Calculated properties

* CrVO4-type indium vanadate, Sn atom occupying an In lattice site: HSE06 (+/-) defect level above the top of the valence band 3.93 eV, (+/-) defect level below the bottom of the conduction band 0.78 eV
* Ag3CuS2 (I41/amd), on the r2SCAN structure: G0W0@HSE06 theoretical bandgap energy 1.2 eV [observed: band gap 1.05 eV (room-temperature tetragonal, powder, 300 K, diffuse reflectance)]
* CaScPuO6 (P-31c): r2SCAN+U atomic volume 14 Å3/atom
* CoNi8 (I4/mmm): r2SCAN (remark: without LO-TO splitting) highest phonon wavenumber at q = 0 (without LO–TO splitting) 281 1/cm
* Ba7Sn3N2 (Cmmm): HSE06 theoretical band gap with SOC 0.00 eV
* CaZrBi (P4/nmm): r2SCAN+rVV10 ε″ (interband, 0.5 eV) 0.73, ε″ (interband, 0.75 eV) 4.7, ε″ (interband, 1 eV) 9.3, ε″ (interband, 1.25 eV) 14, ε″ (interband, 1.5 eV) 19, ε″ (interband, 2 eV) 8.7
* ScHBrCl (P63mc): r2SCAN+rVV10 distance to the convex hull 4 meV/atom, atomisation energy per atom 4.05 eV atom⁻¹, mass per unit volume 3.72 g/cc
* Ti4AlC2S (P-6m2): HSE06 theoretical bandgap energy 0.0 eV
* HfP2Se6 (Fdd2): r2SCAN+rVV10 theoretical direct band gap with SOC 2.06 eV
* ZnSbS3 (C2/m): TASK average electron effective mass 0.73 mₑ
* PdCo2PtSn2 (P3m1), same cell size and shape as PdCo2PtGe2: HSE06 near-Fermi-level density of states (DOS, window half-width ≈ 0.2 eV) 0.424 states/eV per atom
* ZrTiTe4 (C2/m): r2SCAN+D3(BJ) atomic volume 29 Å3/atom
* CaMgBiCl (R-3m): PBEsol+D3(BJ) formation energy from the elements -1.4 eV atom⁻¹
* LaCr3 (I4/mmm): r2SCAN formation energy from the elements 0.2 eV atom⁻¹
* ScZn3 (P63/mmc): r2SCAN plasma frequency 4.75 eV, rms band velocity at the Fermi level 5.79 ×10⁵ m/s, ρ·λ 13.4 ×10⁻¹⁶ Ω m², smallest intraband plasma frequency 4.56 eV, ω_p,max 5.12 eV, figure of merit ρλ along the optimal transport axis 11.5 ×10⁻¹⁶ Ω m²
* RbCdCl2Br (P4/mmm), +2% [001] uniaxial strain: r2SCAN0 theoretical bandgap energy 3.9 eV
* RhPd2Sb4 (C2/m): r2SCAN (ρλ)_max (worst transport axis) 28.7 ×10⁻¹⁶ Ω m²
* MgSbF6 (R-3): r2SCAN distance to the convex hull 132 meV/atom, atomisation energy per atom 4.05 eV atom⁻¹, mass per unit volume 3.89 g/cc, energy of formation including the spin-orbit interaction -2.853 eV atom⁻¹
* Y2Cu2B2CN (P4mm): r2SCAN average partial charge on yttrium by Bader partitioning 1.88 e, average partial charge on copper by Bader partitioning -0.04 e, average partial charge on boron by Bader partitioning 0.43 e, average partial charge on carbon by Bader partitioning -2.37 e, average partial charge on nitrogen by Bader partitioning -2.16 e
* La2Pt3Si (Pmm2): r2SCAN PDOS(E_F) of lanthanum 5d orbitals per eV per atom of La 0.56, PDOS(E_F) of lanthanum 4f orbitals per eV per atom of La 0.081, PDOS(E_F) of platinum 5d orbitals per eV per atom of Pt 0.23, PDOS(E_F) of silicon 3p orbitals per eV per atom of Si 0.71
* Ba2HoCl7 (P21/c): r2SCAN (remark: 4f moments left out) total magnetic moment per atom 0.0 Bohr magnetons per atom
* Pd3Ag (I4/mmm): r2SCAN formation energy from the elements 0.0 eV atom⁻¹
* CsK2IrH6 (Fm-3m): r2SCAN atomic volume 17 Å3/atom
* CaAcAgTe3 (P21/m): r2SCAN+rVV10 distance to the convex hull 21 meV/atom, atomisation energy per atom 4.25 eV atom⁻¹, mass per unit volume 6.45 g/cc, energy of formation including the spin-orbit interaction -1.455 eV atom⁻¹